Calculated properties

Zr2S3Se (P3m1, #156), using the Mo2S3Se cell parameters by rev-vdW-DF2 → average distance from each atom to its closest neighbor 2.521 angstrom, ⟨dNN⟩ (Zr site, 6-fold coordination) 2.539 angstrom
MoPt2-type WPt2, -2.25% strain along [100], no Poisson relaxation by DFT-HSE06 → minimum optical phonon frequency ω_min at the Γ point (imaginary modes negative) 118.2 cm⁻¹
Ti16GeSi31 (C2, #5) by DFT-r2SCAN → V/N 14.0 A^3/atom
CdI2-type TiTe2, +1% uniaxial strain parallel to [1-100] by DFT-r2SCAN → DOS near EF (about ±0.2 eV) 0.425 states/eV per atom, mean Fermi speed 3.933 10⁵ m/s
La4ZnTe3 (Cmmm, #65) by r2SCAN+rVV10 → lanthanum 5d occupation number per atom 2.3, band center ε_5d − EF of occupied La states -2.20 eV, lanthanum 4f occupation number per atom 0.1, band center ε_4f − EF of occupied La states -2.02 eV, zinc 3d occupation number per atom 9.9, band center ε_3d − EF of occupied Zn states -6.97 eV
CaGa2P2 (P6_3/mmc, #194) by r2SCAN + SOC (remark: The undoped crystal's own electrons and holes change the coefficient by 10 μV/K or more up to 10¹⁸ per cm³ at 600 K and up to 10¹⁹ at 900 K, and the second set's often at heavier doping and lower temperature too. Those values hang on the gap, and on giving electrons and holes the same relaxation time. r2SCAN usually makes a gap too narrow. HSE06 gives these bands a gap of 0.76 eV) → Seebeck coefficient along a at zero doping and T = 300 K -331 μV/K, Seebeck coefficient along a at zero doping and T = 600 K -258 μV/K, Seebeck coefficient along a at zero doping and T = 900 K -226 μV/K, intrinsic Scc(300 K) 725 μV/K, intrinsic Scc(600 K) 384 μV/K, intrinsic Scc(900 K) 273 μV/K
Al2SiO5 (Pnnm), interstitial H, in the growth that favours it most by r2SCAN with HSE06 band edges → formation energy ΔEf with the Fermi level at the center of the bandgap 1.12 eV
Rb2PuI2Cl4 (C2/m, #12) by r2SCAN+rVV10 → calculated direct gap Eg^dir 0.99 eV, calculated band gap with SOC 0.81 eV
CdSb (Pbca) by r2SCAN+rVV10 shifted to the HSE06 gap → refractive index along the a axis at 589 nm 7.12, nb(589 nm) 5.05, nc(589 nm) 4.82; vs measured: refractive index 4.7 (single crystal, along a, polarised mid-infrared interference fringes), refractive index 4.56 (single crystal, along c, polarised mid-infrared interference fringes)
WFe2Ir (P4/mmm, #123), 193Ir Mössbauer spectrum by DFT-r2SCAN → Ir isomer shift relative to Ir metal 1.28 mm/s
YS2 (Pnma, #62) by r2SCAN shifted to the HSE06 gap → refractive index along the a axis at 589 nm 3.34, nb(589 nm) 2.78, nc(589 nm) 3.05
LaCuW2O8 (P-1, #2) by DFT-r2SCAN → magnetic moment 0.00 μ_B/atom
CoNi3 (Cmmm) by DFT-r2SCAN → bulk elastic modulus 219 GPa
NdMnO4 (P21/c) by DFT-HSE06 (remark: 4f levels left out) → calculated band gap Eg 2.98 eV
BaLa2PtTe5 (P4/mbm, #127) by r2SCAN+rVV10 → calculated direct gap Eg^dir 0.46 eV, calculated band gap with SOC 0.43 eV
C14H9BrN4O (C2/m, #12) by r2SCAN+rVV10 → modulus of the bromine nuclear quadrupole coupling e²Qq/h 577 MHz, highest ν_NQR(Br) 289 MHz